Simulation summary

At the hybrid DFT (HSE06) level, the (001) surface of PtGeSeS2 in C2/m (ending in S over Ge, from the bulk band edges) shows a surface ionization energy of 6.28 eV.
At the r2SCAN+rVV10 with HSE06 band edges level, a Rb_Sr center in Rb2SrThS4 in #10 (remark: further charges may be stable) shows a zero phonon line (electron capture at charge 0) of 2.39 eV, a relaxation energy (electron capture at charge 0) of 0.67 eV, a mean phonon energy (electron capture at charge 0) of 21 meV, a lower bound on the Huang Rhys factor (electron capture at charge 0) of 31.1, a classical barrier to nonradiative capture (electron capture at charge 0) of 1.12 eV and an emission peak if radiative (electron capture at charge 0) of 1.73 eV.
At the r2SCAN+U level, SrMn(CO3)2 in R-3 shows a quadrupole coupling size (Mn) of 4.38 MHz, a highest NQR line (Mn) of 1.32 MHz, a field gradient Vzz (C) of 2.99 ×10²¹ V/m², a field gradient's asymmetry (C) of 0.00, a field gradient Vzz (O) of 12.3 ×10²¹ V/m² and a field gradient's asymmetry (O) of 0.97.
At the r2SCAN with HSE06 band edges level, a v_O center in Ba2DySbO6 in #225 (at the chemical potential limit most favorable to the defect) (remark: further charges may be stable) shows a formation energy with Fermi level at valence band top (charge +2) of -3.67 eV, a formation energy with Fermi level at valence band top (charge +1) of -1.13 eV and a formation energy with Fermi level at valence band top (charge 0) of 1.52 eV.
At the DFT (r2SCAN) level, Na2UTeO7 in #40 shows a mean Bader basin volume (Na) of 8.7 Å³, a mean Bader basin volume (U) of 14.2 Å³, a mean Bader basin volume (Te) of 8.4 Å³ and a mean Bader basin volume (O) of 15.4 Å³.
At the DFT (r2SCAN) level, a self-trapped hole in Cu6As4S9 in P1 (remark: no self-trapped carrier was found) shows a trapping energy of 0.00 eV.
According to r2SCAN+rVV10, C22H24N4O10 in P-1 has a mean electron effective mass of 1.90 m_e.
According to DFT (r2SCAN), the Ga_As-Sn_Ga complex in zinc-blende gallium(III) arsenide in #216 (remark: Ga_As–Sn_Ga(0) can rearrange into a lower defect; Ga_As–Sn_Ga(-1) can rearrange into a lower defect) has a transition level above valence band (0/-1) of 0.23 eV.
At the DFT (PBEsol) level, Pt3Ni4 in #71 (ferromagnetic (110) planes stacked antiferromagnetically) shows a volume of 12.4 Å³/atom.
At the HSE06+D3 level, carbon dioxide phase III shows a bulk modulus of 6 GPa. In the lab, CO2 (Pa-3) shows a bulk modulus of 8 GPa (from measured speeds of sound).
According to hybrid DFT (HSE06), a H_i center in barium molybdate(VI) in #11 (remark: further charges may be stable) has a transition level above valence band (+1/0) of 4.09 eV, a transition level below conduction band (+1/0) of 1.51 eV, a transition level above valence band (0/-1) of 4.20 eV and a transition level below conduction band (0/-1) of 1.40 eV.
According to r2SCAN+rVV10, C14H14B2N2NiO8S4 in #2 has an electron mass (at 5° from a) of 6.3 m_e and an electron mass (at 9° from b) of 33 m_e.
At the r2SCAN+U level, LiCoF4 in #14 shows a hole mass (along c) of 16 m_e and a hole mass (along b) of 32 m_e.
At the hybrid DFT (HSE06) level, LiTmSiO4 in #62 (remark: 4f moments left out) shows a net magnetic moment of 0.00 μB/atom.
At the hybrid DFT (HSE06) level, the Si_Zr-Ti_Zr complex in monoclinic zirconium oxide in #14 (remark: the host may rearrange around Si_Zr–Ti_Zr(+2)) shows a transition level above valence band (+2/+1) of 0.35 eV and a transition level below conduction band (+2/+1) of 4.85 eV.
According to SevenNet-0 (machine-learned potential), CrB-type calcium monosilicide in #63 (uniaxial strain ∥ [100]: -2%) has a lowest optical phonon at the zone centre (negative if imaginary) of 122.8 cm⁻¹.
According to DFT (r2SCAN), a neutral v_Cr center in chromium tetraphosphide in #15 (Cr-rich regime) has a unrelaxed formation energy of 2.67 eV and a change of net moment of 4 μB.
According to DFT (r2SCAN), La6Mg23C in Fm-3m has a superconducting gap of 0.24 meV, a gap spread of 38 %, a London penetration depth of 140 nm, a coherence length of 100 nm, a Sommerfeld coefficient with phonon enhancement of 100 mJ/(K² mol of formula units) and a states of both spins at Fermi level of 0.91 per eV per atom.
According to PBEsol+D3, a neutral O_i center in Ga2Al3N5 in #12 (cell size N_atoms = 40) has a calculated widest gap near the Fermi level of 2.653 eV and a calculated gap between filled and empty levels of 2.653 eV. Experiment gives Ga2Al3N5 (alloy, P63mc) a band gap of 5.0 eV (film, 10 K, band-edge photoluminescence peak).
According to r2SCAN+rVV10, Fm-3m GeTe(111) on P-3m1 Ac2O3(0001) has a work of separation of 0.53 J/m², a shortest distance across of 3.05 Å and an interface dipole of 0.51 eV.
At the DFT (r2SCAN) level, ScRuH in #51 shows a nearest neighbours (Ru–H) of 1.74 Å and a nearest neighbours (Sc–H) of 2.34 Å.
According to DFT (r2SCAN), Mg3WN3 in #63 has a calculated band gap of 0.00 eV.
According to r2SCAN+U shifted to the HSE06 gap, CsMnPO3F3 in #4 has a refractive index at long wavelengths of 1.59, an electronic permittivity of 2.52, a refractive index at 589 nm of 1.61, a birefringence at long wavelengths of 0.054, a birefringence at 589 nm of 0.058 and a Abbe number of 35.
At the DFT (r2SCAN) level, the 155Gd Mössbauer parameters of Na5GdMo4O16 in #88 shows an isomer shift against a source in SmPd3 (Gd) of 0.58 mm/s, a quadrupole coupling (Gd) of -1.81 mm/s, a field gradient Vzz (Gd) of -4.10 ×10²¹ V/m² and a field gradient's asymmetry (Gd) of 0.00.
At the r2SCAN+rVV10 level, ScSe2 in #2 shows a bulk over shear modulus of 1.75, a longitudinal sound speed of 3.62 km/s, a transverse sound speed of 2.06 km/s, a mean sound speed of 2.29 km/s, a Debye temperature of 233 K and a minimum lattice thermal conductivity of 0.50 W/(m K).
According to r2SCAN+rVV10, Ag(001) on BaO(110) (rock salt structure) has a spacing of 2.60 Å.
According to PBE0, the Al_Y-Ge_Y complex in cubic yttrium(III) oxide in #206 (remark: some electrons of Al_Y–Ge_Y(-3) may be the host's own; some electrons of Ge_Y(-3) may be the host's own) has a binding energy (positive if they attract) (Al_Y(0) + Ge_Y(-3) → Al_Y–Ge_Y(-3)) of 0.53 eV.
At the DFT (LDA) level, CaCoAuSiGe in #44 (superlattice period 1 + 1) shows a net magnetic moment of 0.16 μB/atom.
According to DFT (PBEsol), Ta6V2Pt in #71 has a bulk modulus of 221 GPa.
At the r2SCAN + SOC level, Zr4FeAg in #124 shows a magnetic anisotropy constant of -0.086 MJ/m³ and a magnetic anisotropy energy of -0.065 meV per magnetic atom.
At the DFT (r2SCAN) level, the (105) surface of BaLa2O2 in #139 shows a work function of 2.46 eV.
At the hybrid DFT (HSE06) level, Be on Al's site next to Ca on Al's site in wurtzite AlN in P63mc (remark: the host may rearrange around Be_Al–Ca_Al(+1)) shows a transition level above valence band (+1/0) of 0.66 eV and a transition level below conduction band (+1/0) of 4.93 eV.